{"formula": "SiPt", "sg": "Pmma", "xc": "WC", "density of states within about 0.2 eV of the Fermi level [states/eV per atom]": 0.371}
{"formula": "antifluorite Mg2Sn", "sg": "Fm-3m", "case": "+1.5% biaxial strain in the (001) plane", "xc": "DFT-r2SCAN", "density of states within about 0.2 eV of the Fermi level [states/eV per atom]": 0.030, "energy relative to the unstrained cell [meV/atom]": 3.445, "mean in-plane stress, positive in tension [GPa]": 1.372}
{"formula": "GaCBr", "case": "2D sheet, two layers, parallel, Br over Br", "xc": "PBE+D3(BJ)", "remark": "doubtful", "density of states within about 0.2 eV of the Fermi level [states/eV per atom]": 0.135}
{"formula": "InAlSb₂", "sg": "Cm, monoclinic", "case": "on the lattice of InGaSb2", "xc": "DFT-PBE", "density of states within about 0.2 eV of the Fermi level [states/eV per atom]": 0.441}
{"formula": "TiMoN₂", "sg": "P6₃/mmc, hexagonal", "xc": "DFT-PBE", "density of states within about 0.2 eV of the Fermi level [states/eV per atom]": 0.602}
{"formula": "hcp Ag", "sg": "P63/mmc", "case": "+1% biaxial strain in the (0001) plane, other dimensions held", "lab value": "unstrained Ag (Fm-3m): plasma energy = 9.1 eV (Drude, interband term separate), plasma energy = 9.12 eV (Drude model), plasma energy = 9.02 eV (Drude fit to optical data)", "xc": "DFT-r2SCAN", "density of states within about 0.2 eV of the Fermi level [states/eV per atom]": 0.278, "mean Fermi velocity [10⁵ m/s]": 13.78, "Drude plasma energy (mean over directions) [eV]": 9.145, "Drude plasma energy (in the basal plane) [eV]": 9.121, "Drude plasma energy (along c) [eV]": 9.192, "resistivity times mean free path, ρλ (mean over directions) [10⁻¹⁶ Ω m²]": 8.572}
{"formula": "TiNbMoAl", "sg": "F-43m, cubic", "xc": "DFT-r2SCAN", "remark": "doubtful", "density of states within about 0.2 eV of the Fermi level [states/eV per atom]": 0.287}
{"formula": "SrZn₅", "sg": "P6/mmm, hexagonal", "case": "on the lattice of SrAg5", "xc": "WC", "density of states within about 0.2 eV of the Fermi level [states/eV per atom]": 0.429}
{"formula": "Pt", "sg": "Fm-3m, cubic", "case": "-3% biaxial strain in the (001) plane", "lab value": "unstrained Pt (Fm-3m): plasma energy = 5.15 eV (Drude fit by eye to infrared optical constants); unstrained Pt (fcc, Fm-3m): plasma energy = 5.15 eV (optical)", "xc": "DFT (LDA)", "density of states within about 0.2 eV of the Fermi level [states/eV per atom]": 1.715, "mean Fermi velocity [10⁵ m/s]": 4.350, "Drude plasma energy (mean over directions) [eV]": 9.104, "Drude plasma energy (in the basal plane) [eV]": 9.203, "Drude plasma energy (along c) [eV]": 8.903, "resistivity times mean free path, ρλ (mean over directions) [10⁻¹⁶ Ω m²]": 3.497}
{"formula": "rock-salt TaC", "case": "at 2.5 GPa", "xc": "DFT-PBE", "density of states within about 0.2 eV of the Fermi level [states/eV per atom]": 0.309, "mean Fermi velocity [10⁵ m/s]": 9.710}
{"formula": "Ti2RuAl", "sg": "P4/mmm", "xc": "DFT-r2SCAN", "density of states within about 0.2 eV of the Fermi level [states/eV per atom]": 0.871, "mean Fermi velocity [10⁵ m/s]": 2.403, "shear modulus (Hill average) [GPa]": 61.94, "Young's modulus (Hill average) [GPa]": 164.9, "elastic constant C11 [GPa]": 242.5, "elastic constant C12 [GPa]": 116.6}
{"formula": "AlVC2", "sg": "R-3m", "case": "on the lattice of AlNbC2", "xc": "PW91", "density of states within about 0.2 eV of the Fermi level [states/eV per atom]": 0.293, "mean Fermi velocity [10⁵ m/s]": 4.465}